Compound; Symmetry; System; Method; Result; observed
AlAsS4; #14; -; HSE06+D3; mean atomic volume 23.0 Å³/atom; -
AlMnNiRu; #216; -; r2SCAN; "intensity reflection coefficient at 450 nm 48 %; intensity reflection coefficient at 550 nm 54 %; intensity reflection coefficient at 633 nm 60 %; intensity reflection coefficient at 650 nm 60 %"; -
NaInGe2O6; C2/c; at 300 K; r2SCAN; "frequency at which the normalised accumulated lattice thermal conductivity reaches 50% 54 1/cm; frequency at which the normalised accumulated lattice thermal conductivity reaches 90% 183 1/cm"; -
Al2Cu2S3Se; #5; S-on-Se antisite defect, under the most favorable growth conditions for the defect; r2SCAN with HSE06 band edges; "energy of formation for net charge 0 with the electron chemical potential at the VBM 0.00 eV; energy of formation for net charge -1 with the electron chemical potential at the VBM 3.30 eV; energy of formation for net charge -2 with the electron chemical potential at the VBM 5.87 eV"; -
SrPb2Te2Se; Immm; -; r2SCAN; electron effective mass m* 0.21 m0; -
NiO6Sr4; #167; -; r2SCAN+U; "conduction-band Fröhlich electron–phonon coupling constant 4.27; electron polaron stabilization energy 231 meV; mean polar LO phonon energy 51 meV"; -
Ba3Bi4Ca2; #12; -; HSE06; calculated Eg (with SOC) 0.00 eV; -
NbSi2Zr2(2 2 1) slab; #127; -; r2SCAN; E_surf 2.29 J m⁻²; -
F6RuY; #148; 99Ru Mössbauer spectroscopy; r2SCAN; "isomer shift (IS) at the Ru site relative to Ru metal -0.78 mm/s; eQV_zz(Ru) 1.61 mm/s; main component Vzz of the EFG tensor at Ru 20.7 ×10²¹ V/m²; ηQ(Ru) 0.00"; -
SeTi2; #62; -; r2SCAN; mean atomic volume 16.2 Å³/atom; SeTi2 (Pnnm): volume = 16.46 Å³/atom (diffraction)
MgCN2; Cmcm; no spin; r2SCAN+rVV10; "density ρ 2.18 g/cm³; cohesive energy 5.52 eV per atom"; -
As3B7N4; #119; -; r2SCAN; electron effective mass m* 0.30 m0; -